Tantalum
Ionization energy: 7.55 eV

Tungsten
Ionization energy: 7.86 eV